Simulation summary

formula	space group	system	method	remark	result	observed
C26H28O2S4	P-1, triclinic	-	r2SCAN+rVV10	-	formation energy from the elements -0.10 eV/atom	-
In2GaPBi2	I-4m2, tetragonal	in the In2GaPSb2 lattice	r2SCAN	-	stiffness matrix element C44 31.14 GPa; νH 0.325; vL (polycrystal) 3.639 km s⁻¹; transverse acoustic velocity vT in polycrystalline form 1.853 km s⁻¹; θD from the mean sound velocity 199.4 K	-
ZnBeS2	R3m, rhombohedral	300 K	r2SCAN	-	heat-carrier mean free path (median) 110 nm; median group velocity vg of the heat carriers 3.4 km s⁻¹; median relaxation time τ of the heat carriers 36 ps	-
TlSnVCl6	P312, trigonal	-	r2SCAN+U+rVV10	-	me* 3.80 m_e	-
MnS2	-	neutral vacancy on the manganese sublattice (V_Mn) in a sheet, simulation box of 36 atoms	r2SCAN	-	cell spin magnetic moment 29.08 μB; largest single-site spin moment (m_max) 3.150 μB	-
CaPtZn2Si	Imm2, orthorhombic	-	r2SCAN	-	volume-specific absorption cross-section σ_abs/V of a small sphere in H₂O (400–700 nm) 29 μm²/μm³; volume-specific absorption cross-section σ_abs/V of a small sphere in H₂O (700–1350 nm) 5.3 μm²/μm³	-
Ag2GeS3	Cmc21, orthorhombic	-	an optimally tuned hybrid with spin-orbit coupling	-	theoretical E_gap 1.91 eV	band gap = 1.98 eV (optical absorption edge)
BaYAgTe3	Cmcm, orthorhombic	hydrogen interstitial (H_i), at the chemical potential limit most favorable to the defect	r2SCAN+rVV10 with HSE06 band edges	further charges may be stable	midgap formation energy 1.89 eV	-
ScPtGa4	Cmcm, orthorhombic	-	r2SCAN	-	⟨V_Bader⟩(Sc) 12.2 Å^3; ⟨V_Bader⟩(Pt) 23.1 Å^3; ⟨V_Bader⟩(Ga) 17.0 Å^3	-
Co3O2F4	P21	-	r2SCAN+U	-	cell volume per atom 10.9 A^3/atom	-
a-Ge0.28Se0.27Te0.26Sb0.19	-	-	r2SCAN+rVV10	a learned potential made the glass; this method failed its lab check; its conductivities tend to be low	κ at room temperature in the Allen-Feldman model 0.162 W/(m·K); α(300 K) 0.124 mm²/s	-
beta-Ga2O3	-	indium–lithium complex (In_Ga–Li_i)	HSE06	-	defect magnetic moment μ in the q = +1 state 0 μB	-